Computed values

r²SCAN+rVV10 run on Mg2CdZn2Se5 in Imm2, (0 1 0) facet, outermost layer CdSe, subsurface ZnSe, from the bulk band edges finished: surface electron affinity χ = 4.09 eV
HSE run on tetragonal Ba2YCu3O6 in P4/mmm, (1 0 1) facet, outermost layer CuO, subsurface Ba, from the bulk band edges finished: surface electron affinity χ = 2.17 eV
HSE run on Al2S3 in I41/amd, (112) surface, ending in half a plane of AlS2 over AlS2 and S, from the bulk band edges finished: surface electron affinity χ = 4.29 eV
r²SCAN+rVV10 run on InSb2S4F in C2/m, (0 0 1) facet, outermost layer S, subsurface In, from the bulk band edges finished: surface electron affinity χ = 4.50 eV
r²SCAN run on MgP2 in P43212, (001) surface, ending in Mg over P, from the bulk band edges finished: surface electron affinity χ = 3.11 eV
r²SCAN run on SmBS3 in Pna2_1, (1 0 0) facet, outermost layer half a layer of S, subsurface Sm, B, S, S, S, S, B, Sm and 2 S, from the bulk band edges (remark: 4f levels left out) finished: surface electron affinity χ = 3.49 eV
r²SCAN+rVV10 run on Ba4TeSe2S in Imma, (0 1 3) facet, outermost layer half a layer of Ba, subsurface Te2SeS, from the bulk band edges finished: surface electron affinity χ = 1.95 eV
r²SCAN run on stannite Cu2CoSiS4, (1 0 1) facet, outermost layer half a layer of Co, subsurface S, from the bulk band edges finished: surface electron affinity χ = 5.16 eV
HISS run on Ge5Si in P2_1/m, (0 1 0) facet, 6.0 Å film, hydrogen-capped finished: surface electron affinity χ = 2.81 eV
TASK run on dichlorodioxomolybdenum(VI) (MoO2Cl2) in Cc, 2D sheet, 1 layer finished: surface electron affinity χ = 5.81 eV
r²SCAN run on monoclinic zinc molybdenum oxide, (1 1 1) facet, outermost layer O, subsurface O, from the bulk band edges finished: surface electron affinity χ = 5.33 eV
HSE06@PBE run on germanium(II) sulfide (GeS) in R3m, (11-20) facet, 7.5 Å film finished: surface electron affinity χ = 3.77 eV [experimental value: GeS (Pnma): surface electron affinity = 4.11 eV (photoemission ionisation energy minus band gap)]
r²SCAN+rVV10 run on ordered Mg0.8Cd0.2Te in P3m1, (10-10) facet, outermost layer Mg5Te5, subsurface Mg3Cd2Te5, from the bulk band edges finished: surface electron affinity χ = 3.68 eV
r²SCAN+rVV10 run on Ag2Ga2Te3Se in C2, (1 1 -1) facet, outermost layer GaTe, subsurface AgTe, from the bulk band edges finished: surface electron affinity χ = 4.48 eV
r²SCAN run on Mg6Se5S in C2/m, (1 3 1) facet, outermost layer Mg6Se5S, subsurface Mg6Se5S, from the bulk band edges finished: surface electron affinity χ = 2.72 eV
r²SCAN run on ordered GaAs0.25P0.75 in P-43m, (1 0 0) facet, outermost layer half a layer of Ga, subsurface 2 P, from the bulk band edges finished: surface electron affinity χ = 3.45 eV
HSE run on SrYAgTe3 in Cmcm, (0 1 1) facet, outermost layer Ag, subsurface Te, from the bulk band edges finished: surface electron affinity χ = 4.01 eV
HSE run on CsHg5Cl11 in C2/m, (1 1 0) facet, outermost layer Cl (out of HgCl), subsurface Hg, from the bulk band edges finished: surface electron affinity χ = 4.37 eV
BEEF-vdW run on Cs2RhF4Cl2 in I4/mmm, (1 0 0) facet, 13.8 Å film finished: surface electron affinity χ = 6.40 eV
HSE run on erniggliite (Tl2SnAs2S6), (0001) facet, outermost layer Tl, subsurface 3 S, from the bulk band edges finished: surface electron affinity χ = 3.77 eV
r²SCAN run on low-temperature Ru2Ge3, (1 0 0) facet, outermost layer half a layer of Ge, subsurface Ge and 2 Ru, from the bulk band edges finished: surface electron affinity χ = 4.08 eV
HSE run on corundum-type Mg4Ta2O9, (10-11) facet, outermost layer O (out of 3 O), subsurface Mg (out of Mg2Ta), O (out of 3 O), 2 O (out of 3 O), MgTa (out of Mg2Ta), 2 O (out of 3 O) and Mg2Ta, from the bulk band edges finished: surface electron affinity χ = 1.95 eV
r²SCAN+U run on Mg3Fe2O7 in Cmc2_1, (1 1 0) facet, outermost layer O, subsurface Mg and O, from the bulk band edges finished: surface electron affinity χ = 5.53 eV
r²SCAN run on Ta2SnO6 in C2/m, (110) surface, 10.6 Å film finished: surface electron affinity χ = 4.32 eV
r²SCAN run on PdF2 in Pa-3, (111) surface, ending in 3 F over F, from the bulk band edges finished: surface electron affinity χ = 5.55 eV
SOGGA run on AlSiP3 in Pnma, (001) surface, 6.1 Å film finished: surface electron affinity χ = 4.02 eV
r²SCAN run on BiScMoO6 in P-31c, (0001) facet, outermost layer half a layer of Bi, subsurface 3 O, from the bulk band edges finished: surface electron affinity χ = 3.90 eV
r²SCAN+rVV10 run on MnAl2Te4 in I-42m, (1 0 3) facet, outermost layer Te, subsurface Al, from the bulk band edges finished: surface electron affinity χ = 4.40 eV
LDA run on Cs2ZnSnTe4 in I-42m, (1 0 0) facet, 13.5 Å film finished: surface electron affinity χ = 4.18 eV
HSE run on CuIn5S8 in F-43m, (100) surface, ending in half a plane of Cu over 2 S, from the bulk band edges finished: surface electron affinity χ = 5.06 eV
HSE run on CuGa4AlTe8 in P-42m, (1 0 1) facet, outermost layer 2 Te, subsurface 2 Ga, from the bulk band edges finished: surface electron affinity χ = 4.50 eV
HSE run on Ba3In4O9 in R32, (02-27) facet, outermost layer Ba2In2O4 (out of Ba3In4O7), subsurface O, from the bulk band edges finished: surface electron affinity χ = 2.45 eV